Simulation summary

When Ca$_5$Ir$_{19}$Si$_{12}$ (P-62m) is calculated with r2SCAN, the density of states at the Fermi energy including spin-orbit interaction is 0.32 per eV per atom and the E$_{coh}$ (SOC) is 6.08 eV atom⁻¹.

When MgMoTeO$_6$ (P2$_1$2$_1$2) is calculated with r²SCAN+rVV10, the shear modulus G is 36.9 GPa, the modulus of elasticity is 93.6 GPa, the Poisson's ratio (μ) is 0.27, the ρ$_{calc}$ is 4.91 g/cm3, the bulk modulus B is 61.1 GPa and the A^U is 1.3.

We ran r²SCAN+rVV10 on CaZnF$_4$(101) covered by Pt$_2$B(0001) (remark: this method failed a lab check: work of separation) and found that its work of separation W$_{sep}$ is 1.10 J/m2.

When KAl$_2$(PO$_4$)$_2$F·4H$_2$O (Pba2) is calculated with r²SCAN+rVV10 (remark: without LO-TO splitting), the ω$_{max}$(Γ) is 3452 1/cm.

When BaBi$_2$S$_4$ (Cc) is calculated with r²SCAN+rVV10, the enthalpy of formation is -1.03 eV atom⁻¹.

When Ba$_2$Ir$_4$GaGe$_4$ (Cmcm) is calculated with r2SCAN, the magnitude of the Ga quadrupole coupling constant is 45.5 MHz and the frequency of the uppermost Ga NQR line is 23.8 MHz.

We ran r²SCAN+D3(BJ) on InGaTe$_2$S (Cm) and found that its mean interatomic distance between tellurium and its 2 nearest neighbouring atoms is 2.715 Å and its mean interatomic distance between sulfur and its 2 nearest neighbouring atoms is 2.459 Å.

We ran r²SCAN+rVV10 on K3Ce3SnSe8 (R-3m) and found that its degree of transport spin polarisation is -41 %.

When Zr$_2$TiAuN (P4/mmm) is calculated with r2SCAN, the EFG tensor eigenvalue V$_{zz}$ for Zr is -11.2 ×10²¹ V/m², the η$_Q$(Zr) is 0.05, the magnitude of the Zr quadrupole coupling constant is 47.6 MHz, the frequency of the uppermost Zr NQR line is 14.3 MHz, the EFG tensor eigenvalue V$_{zz}$ for Ti is -8.74 ×10²¹ V/m² and the η$_Q$(Ti) is 0.01.

When Rb2NaSc3F12 (R-3m) is calculated with r2SCAN, the electron eff. mass (ab plane) is 3.7 m_e.

When Ni$_4$Rh$_2$Zn (C2/m) is calculated with r2SCAN, the EFG tensor eigenvalue V$_{zz}$ for Rh is -2.72 ×10²¹ V/m², the η$_Q$(Rh) is 0.45, the EFG tensor eigenvalue V$_{zz}$ for Zn is 2.65 ×10²¹ V/m², the η$_Q$(Zn) is 0.19, the magnitude of the Zn quadrupole coupling constant is 7.81 MHz and the frequency of the uppermost Zn NQR line is 2.33 MHz.

When ZrRuI$_6$ (P31m) is calculated with HSE06, the calculated energy gap is 2.32 eV.

When MoF$_3$ (Pm-3m) is calculated with r²SCAN+U, the energy above hull (E$_{hull}$) is 28 meV per atom and the ρ$_{calc}$ is 3.66 g/cm3. When MoF3 (R-3c) is measured, the density is 4.64 g/cm³.

When CrPSe$_3$S (C2/m) is calculated with r²SCAN+rVV10, the EFG tensor eigenvalue V$_{zz}$ for Cr is -2.37 ×10²¹ V/m², the η$_Q$(Cr) is 0.22, the magnitude of the Cr quadrupole coupling constant is 8.58 MHz, the frequency of the uppermost Cr NQR line is 4.32 MHz, the EFG tensor eigenvalue V$_{zz}$ for P is 2.19 ×10²¹ V/m² and the η$_Q$(P) is 0.68.

We ran r²SCAN+U on ZnMnO$_2$ (P3m1) and found that its calculated energy gap is 0.71 eV.

When Li$_2$HgSiSe$_4$ (I-42m) is calculated with WC (remark: without LO-TO splitting), the ω$_{max}$(Γ) is 445 1/cm.

We ran r²SCAN-L on iridarsenite (IrAs$_2$) and found that its lattice parameter a is 6.131 Å, its length of lattice vector b is 6.140 Å, its c-axis lattice parameter is 6.231 Å and its β angle is 112.88 deg. When it is measured, a = 6.055, b = 6.072, c = 6.159 Å (powder, on the paper's own axes).

When Cu$_{11}$Sb$_3$ (Amm2) is calculated with r2SCAN, the mean Cu Bader volume is 12.3 Å³ and the mean Sb Bader volume is 20.2 Å³.

When the cubic CdS(110)/Cs$_2$ZrCl$_6$(110) heterojunction is calculated with r²SCAN+rVV10 with HSE06 band edges, the valence band offset E$_v$(film) − E$_v$(substrate) is 1.82 eV and the conduction band offset E$_c$(film) − E$_c$(substrate) is -0.991 eV.

We ran r2SCAN on CoIn$_2$ (P4/mmm) and found that its average interband contribution to Im(ε) in the 800–2500 nm range is 16.

We ran r2SCAN on Y$_2$NiPtSi$_4$ (Amm2) and found that its ω$_p$ is 4.54 eV, its RMS Fermi velocity is 6.27 ×10⁵ m/s, its electrical resistivity times electron MFP is 16.2 ×10⁻¹⁶ Ω m², its plasma frequency along the direction where it is lowest is 3.55 eV, its ħω_p (max) is 5.13 eV and its resistivity–mean free path product along the best axis is 12.5 ×10⁻¹⁶ Ω m².

We ran r2SCAN on Ni$_2$RhZn (Cmmm) and found that its N_3d(E$_F$) of Ni in states/(eV·Ni atom) is 0.95, its N_4d(E$_F$) of Rh in states/(eV·Rh atom) is 1.18 and its N_3d(E$_F$) of Zn in states/(eV·Zn atom) is 0.013.

When Ta$_2$N (P-31m) (+1.2% uniaxial strain parallel to [1-100]) is calculated with r2SCAN, the mean atomic volume is 13.4 A^3/atom.

We ran r2SCAN on Bi$_2$O$_2$S (Pnnm) and found that its net magnetic moment μ is 0.00 μ_B/atom.

When Sc$_{11}$Ir$_4$Al$_9$ (Cmmm) is calculated with r2SCAN, the width of the hyperbolic region is 0.00 eV and the average interband contribution to Im(ε) in the 800–2500 nm range is 42.

We ran r2SCAN on strontium chlorapatite (Sr$_5$(PO$_4$)$_3$Cl) and found that its first moment of the normalized strontium partial phonon density of states is 135 1/cm, its first moment of the normalized phosphorus partial phonon density of states is 641 1/cm, its first moment of the normalized oxygen partial phonon density of states is 481 1/cm and its first moment of the normalized chlorine partial phonon density of states is 166 1/cm.

We ran PBE0 on La on Hf's site next to Sn on Hf's site in monoclinic HfO2 (P21/c) and found that its binding energy (isolated defects minus complex) for $\mathrm{La_{Hf}}^{×}$ + $\mathrm{Sn_{Hf}}^{×}$ → ($\mathrm{La_{Hf}}$–$\mathrm{Sn_{Hf}}$)$^{×}$ is 0.45 eV, its binding energy (isolated defects minus complex) for $\mathrm{La_{Hf}}$′ + $\mathrm{Sn_{Hf}}^{×}$ → ($\mathrm{La_{Hf}}$–$\mathrm{Sn_{Hf}}$)′ is 0.21 eV and its binding energy (isolated defects minus complex) for $\mathrm{La_{Hf}}$′ + $\mathrm{Sn_{Hf}}$′′ → ($\mathrm{La_{Hf}}$–$\mathrm{Sn_{Hf}}$)′′′ is -0.14 eV.

When C$_{18}$H$_7$F$_5$ (C2/c) is calculated with r²SCAN+rVV10, the density-of-states mass of conduction electrons is 11 m_e, the effective density of states at the conduction band edge at 300 K is 8.7e+20 cm^-3, the energy distance from the lowest conduction band to the next is 0.00 eV, the effective mass of a hole (m*$_h$) is 38 m_e, the hole DOS effective mass is 18 m_e and the valence-band effective DOS at 300 K is 2e+21 cm^-3.

We ran r²SCAN+U on Fe$_3$Al$_5$O$_{12}$ (C2/m) and found that its electron occupation of the 3d subshell per iron atom is 5.7, its VBM-referenced center of mass of the occupied Fe 3d partial DOS is -5.55 eV, its electron occupation of the 3p subshell per aluminum atom is 0.6, its VBM-referenced center of mass of the occupied Al 3p partial DOS is -4.30 eV, its electron occupation of the 2p subshell per oxygen atom is 5.2 and its VBM-referenced center of mass of the occupied O 2p partial DOS is -3.13 eV.

When Y$_2$Pd$_3$AuGe$_4$ (P-4m2) is calculated with r2SCAN, the distance between the nearest palladium and germanium atoms is 2.40 Å, the distance between the nearest gold and germanium atoms is 2.57 Å and the distance between the nearest yttrium and germanium atoms is 3.21 Å.

We ran r²SCAN shifted to the HSE06 gap on CuVS$_2$ (P6$_3$/mmc) and found that its calculated absorption onset relative to the band gap is 0.01 eV, its photon energy at which the direct absorption coefficient reaches 10 μm⁻¹ is 1.07 eV, its direct-transition absorption coefficient α(589 nm) is 32 per μm and its maximum theoretical PV efficiency for a 0.5-micrometer-thick absorber (direct absorption only) is 19.2 %.

When Ba5Sr3Au4 (Cm) is calculated with rVV10, the electronic DOS in a window of about ±0.4 eV centered on the Fermi energy is 0.832 states/eV per atom.